DFT results

We ran r2SCAN+U+rVV10 on MnBr2 in P-3m1, trigonal and found that its gap slope with pressure is -78.0 meV/GPa, its calculated gap slope with log volume is 1.53 eV, its calculated least direct gap slope with log volume is 1.30 eV, its log moment slope with log volume is 0.02 and its hydrostatic bulk modulus is 19.7 GPa. Experimentally, it has a bulk modulus of 18.7 GPa. We ran r²SCAN on AuPd2Y in P4/mmm, tetragonal and found that its electrons per atom (filled shells, Y 4d) is 2.0, its band centre from the Fermi level (filled shells, Y 4d) is -3.89 eV, its electrons per atom (filled shells, Pd 4d) is 9.3, its band centre from the Fermi level (filled shells, Pd 4d) is -3.57 eV, its electrons per atom (filled shells, Au 5d) is 9.6 and its band centre from the Fermi level (filled shells, Au 5d) is -5.49 eV. When B2H6 in P21/c, monoclinic is calculated with r2SCAN+rVV10, the field gradient Vzz (B) is 2.82 ×10²¹ V/m², the field gradient's asymmetry (B) is 0.85, the quadrupole coupling size (B) is 2.77 MHz and the highest NQR line (B) is 1.54 MHz. We ran r2SCAN+U on Fe5Sr4BaO15 in P4/mmm, tetragonal and found that its rms displacement at 298 K (O, c) is 0.089 Å and its rms displacement at 298 K (O, perpendicular to c) is 0.088 Å. When 6H-CdI2 in P3m1, trigonal is calculated with HSE06+D3(BJ), the calculated smallest direct gap is 3.395 eV. When CdI2 (P63mc) is measured, the smallest direct gap is 3.8 eV (at an unstated temperature, by optical reflectivity, on a single crystal). We ran r2SCAN+rVV10 on a RbErO2(0001)/ZrSiO4(100) junction and found that its work of separation is 0.367 J/m², its shortest distance across is 3.08 Å and its interface dipole is -1.63 eV. We ran r2SCAN+U on ZnCrP2O7 in P-1 (at 600 K) and found that its frequency below which heat is carried in 100 nm grains (50%) is 87 cm-1 and its frequency below which heat is carried in 100 nm grains (90%) is 511 cm-1. We ran r2SCAN with HSE06 band edges on Sb at the Te position in TiCaTeO6 in P312, trigonal (in the growth limit that most favours this defect) (remark: further charges may be stable) and found that its formation energy with Fermi level in mid gap is 1.29 eV. When Mn3Rh in Immm is calculated with r²SCAN, the unscreened plasma energy of free electrons is 3.79 eV, the least unscreened plasma energy over polarisations is 2.85 eV, the lowest plasmon is 10.97 eV, the sunlight absorbed by an opaque piece is 44 %, the daylight through a 10 nm film is 16 % and the width of hyperbolic range is 0.00 eV. We ran r²SCAN on Zr4Ni3Al16 in P4/mmm and found that its states at the Fermi level per eV per atom of its element (Zr 4d) is 0.87, its states at the Fermi level per eV per atom of its element (Ni 3d) is 0.34 and its states at the Fermi level per eV per atom of its element (Al 3p) is 0.20. We ran r²SCAN on Zn4Cu2Ni5 in P-1, triclinic and found that its states at the Fermi level is 0.57 per eV per atom. We ran r²SCAN on AlAgAu2 in P4/mmm, tetragonal and found that its interband ε2 (0.5 eV) is 22, its interband ε2 (0.75 eV) is 37, its interband ε2 (1 eV) is 41, its interband ε2 (1.25 eV) is 40, its interband ε2 (1.5 eV) is 31 and its interband ε2 (2 eV) is 17. When ordered Cs0.8Li0.2I in R-3m, rhombohedral is calculated with PBEsol, the elastic constant C11 is 10.99 GPa, the elastic constant C12 is 10.85 GPa, the elastic constant C13 is 10.46 GPa, the elastic constant C33 is 20.32 GPa and the elastic constant C44 is 9.26 GPa. When ZnSr2AsSb in P21/m, monoclinic is calculated with HLE17 (remark: doubtful), the mean electron mass is 0.57 electron masses. When RhTl2NaF6 in Fm-3m, cubic is calculated with r²SCAN, the field gradient Vzz (Na) is 0.00 ×10²¹ V/m², the field gradient Vzz (Tl) is 0.00 ×10²¹ V/m², the field gradient Vzz (Rh) is 0.00 ×10²¹ V/m², the field gradient Vzz (F) is 13.6 ×10²¹ V/m² and the field gradient's asymmetry (F) is 0.00. When ordered AlSe0.5S0.5 in Cmmm, orthorhombic (3/3 superlattice) is calculated with HSE06, the calculated band gap is 0.96 eV. We ran r2SCAN+U on VMg2O4 in I41/amd, tetragonal and found that its magnetisation is 0.16 T. When B2 VRu in Pm-3m (started as CsCl type) is calculated with PET-OMat-S (machine-learned potential), the energy of formation is -0.22 eV per atom. When UTlK2Br6 in C2/m, monoclinic is calculated with r2SCAN+U, the volume is 40.2 Å³ per atom. When Ag3Mg2 in C2/m, monoclinic is calculated with r²SCAN, the field gradient Vzz (Mg) is 0.33 ×10²¹ V/m², the field gradient's asymmetry (Mg) is 0.41, the quadrupole coupling size (Mg) is 1.59 MHz and the highest NQR line (Mg) is 0.461 MHz. When Na2IrO3 in C2/m is calculated with r2SCAN0, the spin moment of Ir is 0.51 μB. In the lab, Na2IrO3 (C2/m) shows an ordered moment of 0.22 μB (for Ir, zigzag order, neutron diffraction). When the Hf self-interstitial in HfCa6O8 in Fm-3m, cubic (in the growth limit that most favours this defect) is calculated with r2SCAN with HSE06 band edges (remark: further charges may be stable), the formation energy with Fermi level at valence band top (charge -2) is 15.55 eV and the formation energy with Fermi level at valence band top (charge -4) is 28.23 eV. When amorphous Si76B24 oxynitride with 12% N is calculated with r2SCAN+rVV10 (remark: a learned potential made the glass; the cells have voids), the harmonic heat capacity (500 K) is 1.01 J/(g K) and the harmonic heat capacity (600 K) is 1.09 J/(g K). When CuO in P42/mmc, tetragonal is calculated with LDA, the density of states within about 0.2 eV of the Fermi level is 0.558 states/eV per atom and the mean Fermi velocity is 2.980 10⁵ m/s.